Simulation summary

formula; symmetry; case; theory; remark; volume [Å³ per atom]; measured
Ba4YCu3O9; Pm-3n; -; DFT-r2SCAN; -; 15.4; volume = 15.44 Å³/atom (diffraction)
TlAgBaCl6; No. 149; -; r²SCAN+rVV10; -; 29.7; -
CBrN; No. 59; -; PET-OMat-S+D3(BJ) (machine-learned potential); -; 22.2; -
PdV2S4; No. 2; -; DFT-r2SCAN; -; 17.3; -
Li2MnNpS4; P2/m; -; DFT-r2SCAN; -; 19.1; -
Cu3Co4Ge2; No. 164; -; DFT-r2SCAN; doubtful; 11.5; -
ordered Mg0.4Zn0.6O; No. 139; +3% (001) biaxial strain; DFT-r2SCAN; -; 9.9; -
ZrSc7As4; No. 121; -; DFT-HSE06; -; 19.9; -
InTe5; Cm; -; r²SCAN+rVV10; -; 31.3; -
Rh7Sn3; No. 12; at 3 GPa; PET-MAD-S 1.6 (machine-learned potential); -; 15.2; -
MgS; F-43m; -; DFT-r2SCAN; -; 22.6; MgS (Fm-3m): volume = 17.61 Å³/atom (diffraction)
RbNaLiP; R3m; -; mBEEF; -; 28.1; -
ZrTaW2Si2; No. 42; -; MACE-MPA-0 (machine-learned potential); -; 15.8; -
PtCu3; Pm-3m; at 3 GPa; DFT (LDA); -; 11.8; -
BaSr2Hf2O7; No. 139; -; DFT-r2SCAN; -; 15.0; -
Fe2Co4AlSi; No. 129; -; DFT-r2SCAN; -; 11.1; -
ErBO3; C2/c; -; DFT-HSE06; -; 10.6; volume = 10.79 Å³/atom (293 K, diffraction)
Ba2AlAu; No. 156; -; MACE-MPA-0 (machine-learned potential); -; 41.7; -
CsCuC2; No. 131; -; DFT-PBEsol; -; 27.2; -
MgTiCu2; No. 225; -; DFT-r2SCAN; -; 14.4; -
Pb3SnS2Se2; No. 25; -; DFT-PBEsol; -; 26.5; -
MgNi; No. 123; -; PET-OMAD-S (machine-learned potential); -; 13.7; -
Y(CO3)F; No. 189; -; DFT-r2SCAN; -; 10.8; -
Pd8SnAs2; No. 12; -; DFT-r2SCAN; -; 15.8; -
SrCuInP2; C2/m; -; DFT-r2SCAN; -; 24.2; -
Cu2InBSe4; No. 82; -; r²SCAN+SOC; -; 20.6; -
WRu3C4; R3m; -; DFT (LDA); doubtful: it relaxed to a cell whose proportions differ from the given one's by over 8%; 11.2; -
SrTiF5; No. 15; -; DFT-r2SCAN; -; 16.5; -
ZnPo; No. 216; -; r²SCAN+SOC; -; 32.1; volume = 31.39 Å³/atom (diffraction)
Y2In3N5; No. 166; -; DFT-r2SCAN; -; 13.4; -
K2CaVF6; Fm-3m; -; r²SCAN+U; -; 15.6; -
NaUO2Cl2; No. 38; -; r²SCAN+U; -; 23.8; -